DFT results

## cubic ThO2
r2SCAN+rVV10 results
average volume per atom: 14.5 Å^3/atom
experimental value: volume = 14.57 Å³/atom (diffraction)

## trigonal K2Y3Mn2Te8 (space group P-3m1, #164)
PBE results
largest site-resolved magnetic moment: 4.01 Bohr magnetons
net magnetization: 0.19 T
absolute DOS spin polarization at E_F: 100 %
energy of the lowest non-ferromagnetic order relative to the ferromagnetic state: 19 meV per magnetic atom

## Sn (space group P63/mmc)
PET-OMat-S (machine-learned potential) results
C44: 15.92 GPa
ν_VRH: 0.277
calculated Vickers hardness (empirical relation): 2.761 GPa
v_L (polycrystal): 3.324 km s⁻¹
polycrystalline shear wave velocity: 1.848 km s⁻¹
elastic Debye temperature θ_D: 184.2 K
experimental value: Sn (I41/amd): longitudinal speed of sound = 3.32 km/s (polycrystal, 295 K), transverse speed of sound = 1.67 km/s (298 K); Sn (bct, I41/amd): Vickers hardness = 5 kgf/mm² (annealed); Sn (beta (white tin), I41/amd): Poisson's ratio = 0.33; Sn (phase not stated): Debye temperature = 195 K (calorimetric, low-temperature limit)

## AlB3N4 (space group P-43m), +3.38% shear strain between [110] and [001]
GFN1-xTB (tight binding) results
E_strained − E_unstrained: 5.543 meV atom⁻¹
shear stress σ_s: 7.259 GPa

## cubic CaAuSb (space group F-43m, #216)
r²SCAN results
total magnetic moment per atom: 0.00 μB per atom

## crystal of BP with silicon doping of 10^19.6 per cm³, thermally annealed at 700 °C following 1100 °C growth at anion share 0 under hydrogen at 10^−1 bar
HSE (25% exact exchange, 33% in cubic BN) defect energies in mass action results
log₁₀(p/cm⁻³): 19.42
log₁₀ of the solute saturation concentration in cm⁻³: 18.98
supersaturation Δμ: 0.292 eV

## orthorhombic C2H4OBr2 (space group P21212, #18)
r2SCAN+D4 results
average volume per atom: 14.7 Å^3/atom

## tetragonal BaHgTe2 (space group I4/mcm, #140)
HSE06 results
theoretical band-gap energy: 1.14 eV

## Ca(OH)F (space group P21/m)
r²SCAN results
total magnetic moment per atom: 0.00 μB per atom

## GeSbAsTe (space group Pm)
vdW-DF3-opt2 results
average volume per atom: 27.3 Å^3/atom

## tetragonal NbSiAs (space group P4/nmm, #129), ε_biax = -2% in the (001) plane
r²SCAN results
average volume per atom: 15.7 Å^3/atom
experimental value: unstrained NbSiAs (P4/nmm): volume = 16.04 Å³/atom (diffraction)

## marcasite-type RuP2 (space group Pnnm, #58)
PBEsol results
Voigt–Reuss–Hill shear modulus: 147.7 GPa
Young's modulus (Voigt–Reuss–Hill average): 358.4 GPa
ν_VRH: 0.213
v_L (polycrystal): 8.010 km s⁻¹
polycrystalline shear wave velocity: 4.835 km s⁻¹